Simulation summary

formula & space group & system & functional & remark & result & lab value \\
\hline
rhombohedral PaV$_3$O$_6$ & R3, rhombohedral & - & r²SCAN & - & magnetic ordering (Curie) temperature 235 K; mean-field ordering temperature 325 K; Curie–Weiss temperature -189 K; energy span of the magnon dispersion 99 meV; spin wave stiffness parameter D$_{sw}$ 474 meV Å²; micromagnetic exchange stiffness 3.2 pJ/m & - \\
zinc-blende GaP & F-43m & N on P's site next to N on P's site & HSE06 & shallow levels aren't counted & maximum stable defect charge q 0 e; lowest stable charge state q$_{min}$ -1 e & - \\
monoclinic Zr$_2$Ta$_2$NbCo & C2/m, monoclinic & +1% [001] uniaxial strain & r²SCAN & - & longest Zr–X distance (X = first-shell neighbor) 3.385 Å; mean transverse strain ε$_{trans}$ -0.320 % & - \\
orthorhombic C$_{26}$H$_{18}$N$_4$Ni & Cmc2$_1$, orthorhombic & at 4 GPa & rVV10 & - & volume 7.9 Å3/atom & C26H18N4Ni (Cmc21) at ambient pressure: volume = 9.38 Å³/atom (150 K, diffraction) \\